First-principles data

crystal & space group & system & theory & remark & result & measured \\
\hline
WCo2Al & P4/mmm, no. 123 & - & SevenNet-0 (machine-learned potential) & - & elastic stiffness c44 87.16 GPa; Poisson's ratio (Hill) 0.395; polycrystalline longitudinal sound velocity 5.245 km/s; speed of sound (shear waves, polycrystal) 2.183 km/s; ΘD (elastic) 315.8 K & - \\
ordered Si0.5Ge0.5 & P-3m1, no. 164 & - & PBEsol & - & K0 81 GPa & - \\
omega-zirconium & - & - & PBEsol & - & elastic stiffness c13 51.07 GPa; elastic stiffness c33 205.7 GPa; elastic stiffness c44 32.83 GPa; Poisson's ratio (Hill) 0.306; polycrystalline longitudinal sound velocity 4.883 km/s; speed of sound (shear waves, polycrystal) 2.584 km/s & Poisson's ratio = 0.311 (ultrasonic velocities), longitudinal speed of sound = 4.996 km/s (polycrystal, ultrasonic interferometry at about 7-11 GPa), transverse speed of sound = 2.616 km/s (polycrystal, ultrasonic interferometry at about 7-11 GPa) \\
VFe2In & Fm-3m, no. 225 & - & LDA & - & Fermi velocity averaged over the Fermi surface 1.622 10⁵ m/s & - \\
NaMgN & P4/nmm, no. 129 & - & optB86b-vdW & - & mass density 2.46 g/cm3 & - \\
Ba2PdUO6 & C2/m, no. 12 & - & r2SCAN+rVV10 & - & modulus of rigidity (G) 23 GPa; modulus of elasticity in tension 63 GPa & - \\
La3SbO6 & Cmc21, no. 36 & - & HSE06 & - & optical permittivity ε_opt 4.02; frequency of the lowest-lying optic mode at the zone centre -53 cm-1; top of the phonon spectrum at Γ with the LO–TO correction applied 674 cm-1 & - \\
WSiC2 & P-4m2, no. 115 & - & PBEsol & - & ΘD (elastic) 435.8 K & - \\
Pb4TeSSe2 & P21/m & 2 + 2 superlattice & revPBE & doubtful & electron band mass 0.14 mₑ & - \\
CaCAs2 & R-3m, no. 166 & - & PBEsol & - & elastic stiffness c44 -2.06 GPa & - \\
Sc(SCN)S & P21/m & - & r2SCAN+rVV10 & - & net magnetic moment μ 0.00 Bohr magnetons per atom & - \\
NaYbIn4 & P-6m2, no. 187 & - & PBE & - & formation enthalpy -0.27 eV atom⁻¹ & - \\
W4Re2B3 & I4/mcm, no. 140 & - & r2SCAN & - & mass density 17.54 g/cm3; decomposition energy (negative if stable) 34 meV/atom; cohesive energy per atom 7.53 eV atom⁻¹; total density of states (TDOS) at EF 0.48 per eV per atom & - \\
Ni3US4 & Pm-3n, no. 223 & no spin & r2SCAN & - & average volume per atom 15.6 Å3/atom & - \\
Cu2BeSiO4 & C222, no. 21 & - & r2SCAN & - & formation enthalpy -1.96 eV atom⁻¹ & - \\
K2GeCl6 & P63mc & - & r2SCAN & without LO-TO splitting & ω_max(Γ) 341 cm-1 & - \\
Y2Au5In3 & R-3m, no. 166 & - & r2SCAN & - & modulus of rigidity (G) 18 GPa; modulus of elasticity in tension 51 GPa & - \\
BaZn & Pm-3m, no. 221 & - & r2SCAN & - & net magnetic moment μ 0.00 Bohr magnetons per atom & - \\
LiNbO2 & P63/mmc & - & LDA & - & average volume per atom 9.1 Å3/atom & volume = 9.66 Å³/atom (diffraction) \\
MgPd2Al2 & P-3m1, no. 164 & - & r2SCAN & - & mass density 5.80 g/cm3; decomposition energy (negative if stable) 61 meV/atom; cohesive energy per atom 4.13 eV atom⁻¹; total density of states (TDOS) at EF 0.35 per eV per atom & - \\
ordered CdS0.5Se0.5 & P-4m2, no. 115 & -1.6% biaxial strain in the (001) plane & PBEsol & - & electron band mass 0.07 mₑ & - \\
Sr2NbO3N & I4mm & - & r2SCANh & - & net magnetic moment μ 0.00 Bohr magnetons per atom & - \\
Na2BeSiO4 & I-4, no. 82 & - & HSE06 & - & average volume per atom 10.6 Å3/atom & Na2BeSiO4 (Pca21): volume = 10.51 Å³/atom (diffraction) \\
MoTe2:Nb ([Nb] = 10^19.7 cm⁻³, growth temperature 800 °C, anion share 1) & - & - & VASP (PBEsol with hybrid band edges) & - & log₁₀ of the hole density in cm⁻³ 19.10; acceptor energy level 0.110 eV; supersaturation (μ − μ_sat) -0.317 eV & - \\